First-principles data

r2SCAN meta-GGA run on Y3InO in I4/mmm, tetragonal finished: atomic volume = 23.4 Å³/atom
r2SCAN meta-GGA run on Sc5CuAu4 in P4/mmm finished: volume-normalized absorption cross section of a small nanosphere in water (400–700 nm) = 26 μm²/μm³, volume-normalized absorption cross section of a small nanosphere in water (700–1350 nm) = 9.2 μm²/μm³
r2SCAN meta-GGA run on Ba3Pd2Cu in Pnma, orthorhombic finished: shortest Pd–Cu distance = 2.62 Å, shortest Ba–Pd distance = 3.20 Å, shortest Ba–Cu distance = 3.25 Å
r2SCAN+rVV10 and r2SCAN run on BiGaTe in Cm finished: highest electromechanical coupling k² in the thickness-shear mode = 2.7 %, thin-film piezo coefficient e31f (max.) = 0.16 C/m², maximum thin-film energy harvesting figure of merit = 0.27 GPa
r2SCAN meta-GGA run on Gd2Zn6Ge3 in P-62m, (0001) surface, ending in Zn3Ge3 over Gd2Zn3 finished: work function = 5.06 eV
r2SCAN meta-GGA run on Nb2RuN in P-6m2, hexagonal finished: ρλ perpendicular to the c-axis = 6.322 10⁻¹⁶ Ω m², product of resistivity and electron mean free path along the c direction = 15.22 10⁻¹⁶ Ω m²
r2SCAN meta-GGA run on ScCr6Si6 in P6/mmm finished: principal EFG component Vzz at the Sc site = 0.17 ×10²¹ V/m², Sc-site field-gradient asymmetry parameter = 0.00, magnitude of e²qQ/h at the Sc site = 0.879 MHz, highest Sc NQR frequency = 0.188 MHz, principal EFG component Vzz at the Cr site = -4.93 ×10²¹ V/m², Cr-site field-gradient asymmetry parameter = 0.36
r2SCAN+rVV10 run on La6GeBi2Te3 in C2/m, monoclinic finished: ρλ along the worst axis = 32.1 ×10⁻¹⁶ Ω m²
r2SCAN+rVV10 with HSE06 band edges run on CdAl4Sb4S in R3m, rhombohedral, vacancy on the Sb sublattice (V_Sb), 3a site (0, 0, 0.95), most favorable growth conditions for the defect (remark: further charges may be stable) finished: defect formation energy at mid-gap = 3.12 eV
r2SCAN+rVV10 run on Pd3P2S8 in P-3m1, at 600 K finished: size of cubic forces relative to harmonic forces in per cent for classical thermal motion = 25, 4ph percentage of the scattering rate of heat-carrying modes = 16, off-diagonal contribution to lattice thermal conductivity in percent = 8
r2SCAN+rVV10 run on Na2Zn11S12 in P-4m2 finished: atomic volume = 19.3 Å³/atom
r2SCAN meta-GGA run on CoGaGe in F-43m, cubic finished: bulk modulus = 142 GPa
r2SCAN meta-GGA run on KSO4 in P-1, neutral O interstitial, 24-atom cell finished: calculated largest gap near EF = 4.595 eV, calculated HOMO-LUMO gap = 4.595 eV
HSE06 + SOC run on MgHg2Cd2Te5 in I-4m2 finished: ratio of a-axis electrical conductivity to relaxation time at 600 K without doping = 0.0017 ×10¹⁸ per Ω m s, ratio of a-axis electrical conductivity to relaxation time at 900 K without doping = 0.038 ×10¹⁸ per Ω m s, intrinsic c-axis conductivity normalised by the relaxation time τ at 600 K = 0.0014 ×10¹⁸ per Ω m s, intrinsic c-axis conductivity normalised by the relaxation time τ at 900 K = 0.030 ×10¹⁸ per Ω m s
HSE06 hybrid DFT run on Cd2Zn4STe2Se3 in Cm, monoclinic, -1% equibiaxial strain in (001) finished: calculated energy gap = 1.81 eV
r2SCAN with HSE06 band edges run on Al2AsP in P-4m2, C on As's site, in the growth that favours it most finished: defect formation energy of the +1 charge state for EF at the valence band edge = 2.75 eV, defect formation energy of the 0 charge state for EF at the valence band edge = 2.14 eV, defect formation energy of the -1 charge state for EF at the valence band edge = 2.21 eV
rev-vdW-DF2 run on C4H20Cl6Ir2O6 in P-1, triclinic finished: calculated direct band gap = 2.043 eV
r2SCAN meta-GGA run on WInO4 in P-3m1, trigonal, -1% equibiaxial strain in (10-10) finished: atomic volume = 18.1 Å³/atom
r2SCAN+U run on Cu2NiIrO6 in R3, rhombohedral finished: magnetic moment at the Ni site = 1.62 μ_B, magnetic moment at the Ir site = -0.54 μ_B
r2SCAN meta-GGA run on RbTlMgF6 in Imma, orthorhombic finished: calculated energy gap = 3.70 eV
r2SCAN with HSE06 band edges run on Ba3Lu4O9 in R32, Lu on Ba's site, site 3a at 0 0 0 (remark: The perfect crystal gains by a distortion that a defect or a carrier set off in another calculation, so it is probably unstable at 0 K, and these numbers are for the undistorted form; From another starting structure this defect rearranged the whole cell, so a lower form exists, its energies are upper limits, and its levels may be wrong) finished: FWHM at 300 K of the luminescence from hole capture by a centre of charge 0 = 0.44 eV
r2SCAN+rVV10 run on Rh(111) on ZrO2(210) (polar orthorhombic hafnia structure) (remark: this method failed a lab check: a work of adhesion's change between two substrates) finished: work of separation = 1.38 J/m², adhesion work (no more than twice the surface energy of the metal) = 1.38 J/m², Young–Dupré contact angle = 119 deg
r2SCAN+rVV10 run on SrCa3Cu4 in P3m1, trigonal finished: atomic volume = 27.2 Å³/atom
revPBE run on C15 HfZn2 in Fd-3m, cubic finished: length of lattice vector a = 7.404 Å; vs lab value: a = 7.32 Å (experimental value quoted from Drašner and Blažina)